crystal & symmetry & functional & remark & speed of sound (longitudinal, polycrystalline) [km s⁻¹] & transverse elastic wave velocity in the polycrystal [km s⁻¹] & Debye temperature Θ$_D$ from the average sound velocity [K] & measured \\
\hline
Ga$_3$AlIn$_6$P$_{10}$ & No. 5 & SevenNet-0 (machine-learned potential) & - & 4.842 & 2.571 & 296.6 & - \\
RuZrLiAs & No. 216 & PET-OMAD-S (machine-learned potential) & - & 5.293 & 2.649 & 361.0 & - \\
Ga$_5$P$_2$As$_2$Sb & No. 44 & r²SCAN & - & 5.246 & 3.082 & 358.5 & - \\
InHf$_3$N & No. 221 & GGA-PBEsol & - & 3.720 & 1.046 & 137.3 & - \\
Ga$_3$Al$_2$P$_3$Se$_3$ & No. 6 & GGA-PBEsol & - & 4.954 & 2.816 & 332.2 & - \\
PbCo$_2$Mn & No. 225 & HSE & doubtful & 3.513 & 2.056 & 266.4 & - \\
RbKNaBi & F-43m & GGA-PBEsol & - & 2.438 & 1.334 & 134.7 & - \\
ordered Pd$_4$Sn$_{0.5}$Ge$_{0.5}$ & No. 12 & GGA-PBEsol & - & 4.560 & 2.001 & 265.3 & - \\
Cu$_3$VZr$_2$ & No. 166 & GGA-PBEsol & - & 5.183 & 2.628 & 355.7 & - \\
spinel titanium disulfide & - & r²SCAN & - & 5.632 & 3.296 & 403.2 & TiS2 (P-3m1): Debye temperature 234 K (powder, calorimetric, from T^3 term, counting one atom per formula unit, low-temperature heat capacity) \\
AlIrTaLi & No. 216 & PET-OMat-S+D3(BJ) (machine-learned potential) & - & 5.292 & 2.992 & 409.7 & - \\
SnGe$_7$Si$_4$ & No. 1 & PET-MAD-S 1.6 (machine-learned potential) & - & 5.269 & 3.051 & 355.6 & - \\
AuLa$_2$Ge & No. 225 & PET-OMat-S (machine-learned potential) & - & 3.151 & 1.453 & 162.4 & - \\
KSmS2 & R-3m & GGA-PBEsol & - & 4.197 & 2.378 & 264.9 & - \\
zinc-blende mercury selenide & No. 216 & GGA-PBEsol & - & 2.975 & 1.344 & 146.9 & Debye temperature 151 K (from elastic constants, 10 MHz pulse-echo elastic constants) \\
RuHfK$_2$O$_6$ & No. 225 & GGA-PBEsol & doubtful & 7.235 & 4.184 & 595.5 & - \\
CuAuTiMg & No. 216 & EAM (force field) & - & 4.344 & 1.673 & 218.5 & - \\